Computed values

| compound | space group | theory | remark | result | expt. |
|---|---|---|---|---|---|
| YI3 | R-3 | r2SCAN+D4 | - | energy of formation -1.64 eV per atom | formation enthalpy -143.2 kcal/mol, or -1.552 eV/atom (298 K) |
| 4H-SiC, doped with 10^17.5 cm⁻³ Al, grown at 1950 °C with anion share 0.5 and 10^−1 bar of hydrogen | - | r2SCAN | hydrogen from H2 or its compound with the anion, whichever gives it the lower chemical potential | log10 of the holes per cm³ 17.09; acceptor level 0.160 eV; supersaturation -1.90 eV | - |
| magnesium indium selenide (MgIn2Se4) | Imma | r2SCAN+rVV10 | - | net moment 0.00 μB per atom | - |
| AuVCl6 | P-1 | r2SCAN+rVV10 | - | density 4.22 g/cm³; energy above competing phases 47 meV/atom; cohesive energy 3.10 eV/atom | - |
| BaGdTe2I | Pnma | r2SCAN+rVV10 | - | density 5.77 g/cm³; cohesive energy 4.39 eV/atom | - |
| Cs3Ru2Cl9 | R3m | r2SCAN+U | - | volume 28.9 Å³ per atom | Cs3Ru2Cl9 (P63/mmc): volume 28.31 Å³/atom (diffraction) |
| Yb2OF2 | P-3m1 | DFT-r2SCAN | - | energy of formation -3.59 eV per atom | - |
| EuGe2-type CaSi2 | P-3m1 | DFT-PBEsol | - | resistivity at 300 K 21.5 μΩ cm | CaSi2 (3-layer polytype, R-3m): resistivity 33.2 μΩ cm (polycrystal, 273 K) |
| KSi2BO6 | P1 | DFT-r2SCAN | - | density 2.72 g/cm³; energy above competing phases 48 meV/atom; cohesive energy 6.15 eV/atom | - |
| Ba2AgF6 | I4/mmm | r2SCAN+rVV10 | the magnetic order is undecided | largest atomic moment 0.56 μB; magnetisation 0.08 T; size of the spin polarisation at Fermi level 99 %; lead of parallel spins over the best other order 0.0 meV per magnetic atom | - |
| NiS3 | P21 | DFT-PBE | - | density 2.69 g/cm³; energy above competing phases 32 meV/atom; cohesive energy 3.68 eV/atom | - |
| Th7Fe3 | P63mc | DFT-r2SCAN | - | bulk modulus 60 GPa | - |